According to r²SCAN, InCu2BSe4 [I-4, No. 82] has a lattice vibrational entropy at 50 K of 36.0 J/(mol K), a lattice vibrational entropy at 100 K of 100.0 J/(mol K), a lattice vibrational entropy at 200 K of 201.6 J/(mol K), a lattice vibrational entropy at 298 K of 270.4 J/(mol K), a lattice vibrational entropy at 600 K of 403.2 J/(mol K) and a lattice vibrational entropy at 1000 K of 503.2 J/(mol K).
At the PBEsol+DMFT level, RuO2 [C2/m, No. 12] shows a γ_el of 7.167 mJ/(mol K²). In experiments on RuO2 (P42/mnm), the Sommerfeld coefficient is 5.13 mJ/(mol K²) (from 1.1 to 10 K, from the heat capacity, on a single crystal).
According to PBEsol+DMFT, Ru3ZrB [Pm-3m, No. 221] has a γ_el of 5.975 mJ/(mol K²).
According to r²SCAN, TiHf5C6 [C2/m, No. 12] has a formation energy relative to the convex hull of 29 meV/atom, an E_coh of 7.89 eV per atom, a D(E_F) of 0.12 per eV per atom, a bare Sommerfeld coefficient of 3.5 mJ/(mol K²), a mass density of 11.55 g/cc and a formation enthalpy with spin-orbit coupling of -1.041 eV per atom.
At the PBEsol+DMFT level, RhGe4 [P3121, No. 152] shows a γ_el of 3.930 mJ/(mol K²).
At the r²SCAN level, Ga2ZnRhSc4 [R-3m, No. 166] shows a formation energy relative to the convex hull of 28 meV/atom, an E_coh of 4.28 eV per atom, a D(E_F) of 0.49 per eV per atom, a bare Sommerfeld coefficient of 9.28 mJ/(mol K²) and a mass density of 5.61 g/cc.
At the r2SCAN+U level, PuBaO2 [R-3m, No. 166] shows a formation energy relative to the convex hull of 57 meV/atom, a D(E_F) of 0.32 per eV per atom, a bare Sommerfeld coefficient of 3.04 mJ/(mol K²), a mass density of 9.52 g/cc and a Fermi-level DOS including spin-orbit effects of 0.31 per eV per atom.
At the r²SCAN level, Cu2Ni2La3Si4 [Immm, No. 71] shows a formation energy relative to the convex hull of 3 meV/atom, an E_coh of 5.04 eV per atom, a D(E_F) of 0.67 per eV per atom, a bare Sommerfeld coefficient of 17.3 mJ/(mol K²) and a mass density of 6.17 g/cc.
At the r2SCAN+rVV10 level, NbTi4Te8 [C2/m, No. 12] shows a formation energy relative to the convex hull of 28 meV/atom, an E_coh of 4.35 eV per atom, a D(E_F) of 0.38 per eV per atom, a bare Sommerfeld coefficient of 11.6 mJ/(mol K²), a mass density of 6.39 g/cc and a formation enthalpy with spin-orbit coupling of -0.774 eV per atom.
According to PBEsol+DMFT, Mn2SiGe [P21, No. 4] has a γ_el of 27.068 mJ/(mol K²).
At the r²SCAN level, Au4LaSr3 [Im-3m, No. 229] shows a formation energy relative to the convex hull of 61 meV/atom, an E_coh of 3.66 eV per atom, a D(E_F) of 0.71 per eV per atom, a bare Sommerfeld coefficient of 13.44 mJ/(mol K²), a mass density of 9.09 g/cc and a formation enthalpy with spin-orbit coupling of -0.784 eV per atom.
At the r²SCAN level, Ba2Pt6GeB [R-3m] shows a formation energy relative to the convex hull of 23 meV/atom, an E_coh of 5.54 eV per atom, a D(E_F) of 0.24 per eV per atom, a bare Sommerfeld coefficient of 5.6 mJ/(mol K²), a mass density of 13.09 g/cc and a formation enthalpy with spin-orbit coupling of -0.672 eV per atom.
At the r²SCAN level, Tm2Na2B2TeO10 [P21/c, No. 14] shows a lattice vibrational entropy at 50 K of 20 J/(mol K), a lattice vibrational entropy at 100 K of 78 J/(mol K), a lattice vibrational entropy at 200 K of 204 J/(mol K), a lattice vibrational entropy at 298 K of 311 J/(mol K), a lattice vibrational entropy at 600 K of 547 J/(mol K) and a lattice vibrational entropy at 1000 K of 748 J/(mol K).
According to r2SCAN+rVV10, K5O2Cl2 [C2/m, No. 12] has a formation energy relative to the convex hull of 88 meV/atom, an E_coh of 3.04 eV per atom, a D(E_F) of 0.27 per eV per atom, a bare Sommerfeld coefficient of 5.76 mJ/(mol K²) and a mass density of 2.09 g/cc.
At the r²SCAN level, Ga4PdY [Cmcm, No. 63] shows a formation energy relative to the convex hull of 26 meV/atom, an E_coh of 3.88 eV per atom, a D(E_F) of 0.26 per eV per atom, a bare Sommerfeld coefficient of 3.66 mJ/(mol K²) and a mass density of 7.29 g/cc.
According to r²SCAN, Ga2AgMg [I4/mmm, No. 139] has a formation energy relative to the convex hull of 58 meV/atom, an E_coh of 2.63 eV per atom, a D(E_F) of 0.28 per eV per atom, a bare Sommerfeld coefficient of 2.68 mJ/(mol K²) and a mass density of 6.40 g/cc.
At the PET-OMAD-S (machine-learned potential) level, tetragonal GeP shows a S_298.15 of 58.58 J/(mol K). As measured, GeP (C2/m) has a standard entropy of 15 cal/(mol K) (298.15 K).
According to r²SCAN, RhYGe3 [P2/m, No. 10] has a formation energy relative to the convex hull of 59 meV/atom, an E_coh of 4.90 eV per atom, a D(E_F) of 0.43 per eV per atom, a bare Sommerfeld coefficient of 5.00 mJ/(mol K²) and a mass density of 7.05 g/cc.
At the PBEsol+DMFT level, AgNi4La2Sb3 [P-4m2, No. 115] shows a γ_el of 11.99 mJ/(mol K²).
According to r²SCAN, NbInS2 [P63/mmc, No. 194] has a formation energy relative to the convex hull of 43 meV/atom, an E_coh of 4.69 eV per atom, a D(E_F) of 0.38 per eV per atom, a bare Sommerfeld coefficient of 3.60 mJ/(mol K²) and a mass density of 5.54 g/cc.
According to r²SCAN, W2RhPt5 [Amm2] has a formation energy relative to the convex hull of 65 meV/atom, an E_coh of 6.46 eV per atom, a D(E_F) of 0.34 per eV per atom, a bare Sommerfeld coefficient of 6.48 mJ/(mol K²), a mass density of 19.91 g/cc and a formation enthalpy with spin-orbit coupling of -0.223 eV per atom.
At the r²SCAN level, Ga5IrRu4 [P4/mmm, No. 123] shows a formation energy relative to the convex hull of 14 meV/atom, an E_coh of 5.02 eV per atom, a D(E_F) of 0.69 per eV per atom, a bare Sommerfeld coefficient of 16.3 mJ/(mol K²), a mass density of 11.6 g/cc and a formation enthalpy with spin-orbit coupling of -0.360 eV per atom.
According to PBEsol+DMFT, anti-CdI2-type Ti2O [P-3m1, No. 164] has a γ_el of 2.940 mJ/(mol K²).
According to PBEsol+DMFT, Al4AgCo3 [Im-3m, No. 229] has a γ_el of 24.688 mJ/(mol K²).